First-principles data

Calculations on NiTi2S4 [Fd-3m] with PBEsol, quasi-harmonic to first order, at constant pressure, with the electrons' part, if any yield a heat capacity at constant pressure at 300 K by PBEsol of 158.2 J/(mol K). With harmonic phonons (r²SCAN+U, with PBE+U's Born charges), we obtain for cubic cobaltous oxide (CoO) [Fm-3m] a vibrational entropy at 298 K by r2SCAN+U of 41.4 J/(mol K), a lowest phonon among the waves that double the cell (negative if imaginary) by r2SCAN+U of 150 cm⁻¹, a ratio of the lowest phonon gap's upper edge to its lower (1 if there is no gap) by r2SCAN+U of 1, a highest phonon at Γ without the LO shift by r2SCAN+U of 371 cm⁻¹, a most imaginary phonon (negative, or 0 if there is none) by r2SCAN+U of 0 cm⁻¹ and a lowest optical phonon at Γ (negative if imaginary) by r2SCAN+U of 306 cm⁻¹. In the lab, it shows a standard entropy of 12.66 cal/(mol K) (cubic, 298 K) and a highest zone-centre phonon of 335.7 cm⁻¹ (rocksalt, paramagnetic, single crystal, 295 K, infrared reflectivity). Calculations on tetragonal cobaltous sulfide (CoS) [P4/nmm] (double counting: fixed, kelvin: 600) with PBEsol+DMFT at 600 K with a fixed double counting yield a magnetic ions' share of the states at the poorer edge of the gap by DMFT, taken as 0 if there is no gap or a wide band sets it of 0.0 % and an electronic heat capacity coefficient by DMFT of 9.6 mJ/(mol K²). Calculations on argutite (germanium(IV) oxide) (GeO2) (pressurized to 4 GPa) with PET-OMAD-S (machine-learned potential) yield a lowest optical phonon at the zone centre (negative if imaginary) of 108.1 cm⁻¹, a mean linear thermal expansion coefficient at 300 K of 4.474 10⁻⁶/K, a thermal expansion coefficient across the c axis at 300 K of 5.890 10⁻⁶/K, a thermal expansion coefficient along the c axis at 300 K of 1.642 10⁻⁶/K, a mean Grüneisen parameter at 300 K of 1.051 and a heat capacity at constant pressure at 300 K of 51.72 J/(mol K). Measurements on GeO2 (rutile, P42/mnm) at ambient pressure find a linear thermal expansion coefficient of 1.7 10⁻⁶/K (along c, 298 K) and a Grüneisen parameter of 1.166 (293 K, thermal, from Hill average bulk modulus, ultrasonic pulse). Measurements on GeO2 (tetragonal, P42/mnm) at ambient pressure find a linear thermal expansion coefficient of 4.51 10⁻⁶/K (300 K, directional average), a linear thermal expansion coefficient of 7.01 10⁻⁶/K (in the basal plane, 300 K) and a heat capacity of 50.166 J/(mol K) (298 K). With PBEsol+DMFT at 600 K, we obtain for KV4O8 [I4/m] (double counting: following, kelvin: 600) a magnetic ions' share of the states at the poorer edge of the gap by DMFT, taken as 0 if there is no gap or a wide band sets it of 0.0 % and an electronic heat capacity coefficient by DMFT of 114 mJ/(mol K²). Calculations on TaTiC2 [P4/mmm] with PET-OMAD-S (machine-learned potential) yield a lowest optical phonon at the zone centre (negative if imaginary) of 227.9 cm⁻¹, a mean linear thermal expansion coefficient at 300 K of 6.995 10⁻⁶/K, a thermal expansion coefficient across the c axis at 300 K of 7.223 10⁻⁶/K, a thermal expansion coefficient along the c axis at 300 K of 6.538 10⁻⁶/K, a mean Grüneisen parameter at 300 K of 2.005 and a heat capacity at constant pressure at 300 K of 72.12 J/(mol K). With PBEsol, we obtain for half-Heusler LuPtSb a lowest optical phonon at the zone centre (negative if imaginary) of 140.1 cm⁻¹, a mean linear thermal expansion coefficient at 300 K of 9.217 10⁻⁶/K, a mean Grüneisen parameter at 300 K of 1.791, a heat capacity at constant pressure at 300 K of 73.68 J/(mol K) and an entropy at 298.15 K of 120.72 J/(mol K). Calculations on LiBaSb [P63/mmc] with PET-OMAD-S (machine-learned potential) yield an entropy at 298.15 K of 122.40 J/(mol K). With PBEsol, quasi-harmonic to first order, at constant pressure, with the electrons' part, if any, we obtain for Ga2Al4Si5P5 [R3m] a heat capacity at constant pressure at 300 K by PBEsol of 339 J/(mol K). With PBEsol, we obtain for wurtzite AlAs [P63mc] a lowest optical phonon at the zone centre (negative if imaginary) of 67.14 cm⁻¹, a mean linear thermal expansion coefficient at 300 K of 3.542 10⁻⁶/K, a thermal expansion coefficient across the c axis at 300 K of 3.598 10⁻⁶/K, a thermal expansion coefficient along the c axis at 300 K of 3.429 10⁻⁶/K, a mean Grüneisen parameter at 300 K of 0.479 and a heat capacity at constant pressure at 300 K of 44.24 J/(mol K). Experimentally, AlAs (F-43m) has a linear thermal expansion coefficient of 5.2 10⁻⁶/K (300 K), a Grüneisen parameter of 0.66 (high-temperature value, thermal expansion) and a heat capacity of 45.8 J/(mol K) (300 K). Experimentally, AlAs (sphalerite, F-43m) has a linear thermal expansion coefficient of 5.2 10⁻⁶/K (300 to 1100 K, mean, from lattice parameter data). With a learned potential, harmonic, on a structure that the potential relaxed and DFT didn't, we obtain for CsRb2SiF7 [P4/mbm] (element: Rb) a ratio of the lowest phonon gap's upper edge to its lower (1 if there is no gap) by a learned potential of 1.13, a zero-point energy by a learned potential of 51.7 meV per atom, a vibrational entropy at 298 K by a learned potential of 328 J/(mol K), a mean frequency of Rb's vibrations by a learned potential of 87 cm⁻¹ and a root-mean-square displacement of Rb along one axis at 298 K by a learned potential of 0.129 Å. Calculations on strontium silicofluoride (SrSiF6) [R-3m] with r²SCAN, quasi-harmonic to first order, at constant pressure yield a heat capacity at constant pressure at 300 K by r2SCAN of 157.6 J/(mol K). Calculations on Tl2AgCuS2 [Pccm] (element: Cu) with a learned potential, harmonic, on a structure that the potential relaxed and DFT didn't yield a ratio of the lowest phonon gap's upper edge to its lower (1 if there is no gap) by a learned potential of 1, a zero-point energy by a learned potential of 19.8 meV per atom, a vibrational entropy at 298 K by a learned potential of 290.4 J/(mol K), a mean frequency of Cu's vibrations by a learned potential of 84 cm⁻¹ and a root-mean-square displacement of Cu along one axis at 298 K by a learned potential of 0.174 Å. With PBEsol, we obtain for NaSn [P4/mmm] an entropy at 298.15 K of 89.12 J/(mol K). With PET-OMAD-S (machine-learned potential), we obtain for TiAu2Al [Fm-3m] a lowest optical phonon at the zone centre (negative if imaginary) of 78.53 cm⁻¹, a mean linear thermal expansion coefficient at 300 K of 14.70 10⁻⁶/K, a mean Grüneisen parameter at 300 K of 2.582, a heat capacity at constant pressure at 300 K of 98.40 J/(mol K) and an entropy at 298.15 K of 171.48 J/(mol K). With a learned potential, harmonic, on a structure that the potential relaxed and DFT didn't, we obtain for SrCr4O6 [P21/m] a ratio of the lowest phonon gap's upper edge to its lower (1 if there is no gap) by a learned potential of 1.04, a zero-point energy by a learned potential of 70.1 meV per atom and a vibrational entropy at 298 K by a learned potential of 188 J/(mol K). Calculations on InAlN2 [R3m] with PET-OMAD-S (machine-learned potential) yield an entropy at 298.15 K of 67.00 J/(mol K). With PBEsol, we obtain for BaIr2P2 [I4/mmm] a lowest optical phonon at the zone centre (negative if imaginary) of 76.96 cm⁻¹, a mean linear thermal expansion coefficient at 300 K of 9.064 10⁻⁶/K, a mean Grüneisen parameter at 300 K of 1.397, a heat capacity at constant pressure at 300 K of 116.90 J/(mol K) and an entropy at 298.15 K of 166.95 J/(mol K). With PBEsol, we obtain for A15 Nb3Sb a lowest optical phonon at the zone centre (negative if imaginary) of 112.2 cm⁻¹, a mean linear thermal expansion coefficient at 300 K of 6.955 10⁻⁶/K, a mean Grüneisen parameter at 300 K of 1.772, a heat capacity at constant pressure at 300 K of 96.60 J/(mol K) and an entropy at 298.15 K of 126.76 J/(mol K). As measured, Nb0.75Sb0.25 (alloy, Pm-3n) has a heat capacity of 24.45 J/(mol K) (300 K, heat-pulse calorimetry). Calculations on FrSrSb [P4/nmm] with r²SCAN+rVV10, harmonic yield a ratio of the lowest phonon gap's upper edge to its lower (1 if there is no gap) by r2SCAN of 1, a zero-point energy by r2SCAN of 13.9 meV per atom and a vibrational entropy at 298 K by r2SCAN of 165.6 J/(mol K). Calculations on half-Heusler MgPdSb [F-43m] with PET-OMAD-S (machine-learned potential) yield a mean linear thermal expansion coefficient at 300 K of 13.72 10⁻⁶/K, a mean Grüneisen parameter at 300 K of 1.800, a heat capacity at constant pressure at 300 K of 72.78 J/(mol K) and an entropy at 298.15 K of 107.88 J/(mol K). With r²SCAN+rVV10, harmonic, we obtain for Cs2K2CdP2 [R-3m] (element: K) a ratio of the lowest phonon gap's upper edge to its lower (1 if there is no gap) by r2SCAN of 1.12, a zero-point energy by r2SCAN of 20.2 meV per atom, a vibrational entropy at 298 K by r2SCAN of 330.4 J/(mol K), a mean frequency of K's vibrations by r2SCAN of 92 cm⁻¹, a mean force constant of K by r2SCAN of 22 N/m and a root-mean-square displacement of K along one axis at 0 K by r2SCAN of 0.0732 Å. Calculations on L12 Ni3Sn with PBEsol yield a lowest optical phonon at the zone centre (negative if imaginary) of 146.1 cm⁻¹, a mean linear thermal expansion coefficient at 300 K of 11.77 10⁻⁶/K, a mean Grüneisen parameter at 300 K of 2.105, a heat capacity at constant pressure at 300 K of 97.08 J/(mol K) and an entropy at 298.15 K of 124.44 J/(mol K). In experiments on Ni3Sn (P63/mmc), the heat capacity is 23.84 cal/(mol K) (300 K). In experiments on Ni3Sn (β'), the standard entropy is 131.4 J/(mol K) (298 K). Calculations on perovskite CaPdH3 [Pm-3m] with PBEsol, quasi-harmonic to first order, at constant pressure yield a heat capacity at constant pressure at 300 K by PBEsol of 75.5 J/(mol K). With PBEsol, we obtain for SrMg2As2 [P-3m1] an entropy at 298.15 K of 163.45 J/(mol K). With PBEsol, quasi-harmonic to first order, at constant pressure, with the electrons' part, if any, we obtain for DyMgIn [P-62m] a heat capacity at constant pressure at 300 K by PBEsol of 73.5 J/(mol K). Calculations on β-MoGe2 [I4/mmm] (element: Ge) with PBEsol, harmonic yield a ratio of the lowest phonon gap's upper edge to its lower (1 if there is no gap) by PBEsol of 1, a zero-point energy by PBEsol of 34.9 meV per atom, a vibrational entropy at 298 K by PBEsol of 87.3 J/(mol K), a harmonic heat capacity at 298 K by PBEsol of 69.6 J/(mol K), a mean frequency of Ge's vibrations by PBEsol of 187 cm⁻¹ and a root-mean-square displacement of Ge along one axis at 298 K by PBEsol of 0.062 Å. Calculations on AlB2-type zirconium boride (ZrB2) [P6/mmm] with PBEsol yield a lowest optical phonon at the zone centre (negative if imaginary) of 461.9 cm⁻¹, a mean linear thermal expansion coefficient at 300 K of 4.671 10⁻⁶/K, a thermal expansion coefficient across the c axis at 300 K of 4.061 10⁻⁶/K, a thermal expansion coefficient along the c axis at 300 K of 5.892 10⁻⁶/K, a mean Grüneisen parameter at 300 K of 1.333 and a heat capacity at constant pressure at 300 K of 48.21 J/(mol K). In the lab, ZrB2 (P6/mmm) shows a linear thermal expansion coefficient of 6.83 10⁻⁶/K (C32), a linear thermal expansion coefficient of 6.6 10⁻⁶/K (polycrystal, in the basal plane, 298 to 1023 K, high-temperature X-ray diffraction), a linear thermal expansion coefficient of 5.9 10⁻⁶/K (hexagonal, along c, 298 to 1273 K) and a heat capacity of 48.2 J/(mol K) (C32, 298 K). With a learned potential, harmonic, on a structure that the potential relaxed and DFT didn't, we obtain for InSbSe2 [R3m] a ratio of the lowest phonon gap's upper edge to its lower (1 if there is no gap) by a learned potential of 1, a zero-point energy by a learned potential of 16.7 meV per atom and a vibrational entropy at 298 K by a learned potential of 195.6 J/(mol K). Calculations on Zn2(PO4)(OH) [P-1] with r²SCAN, harmonic, at constant volume yield a harmonic heat capacity at 298 K by r2SCAN of 145.8 J/(mol K). With PBEsol+DMFT at 600 K, we obtain for CoO2 [Pnma] (double counting: following, kelvin: 600) a magnetic ions' share of the states at the poorer edge of the gap by DMFT, taken as 0 if there is no gap or a wide band sets it of 0.0 % and an electronic heat capacity coefficient by DMFT of 10.5 mJ/(mol K²). Calculations on SrPd2P2 [Fmmm] with PBEsol yield a mean linear thermal expansion coefficient at 300 K of 15.21 10⁻⁶/K, a mean Grüneisen parameter at 300 K of 2.361, a heat capacity at constant pressure at 300 K of 121.65 J/(mol K) and an entropy at 298.15 K of 171.75 J/(mol K).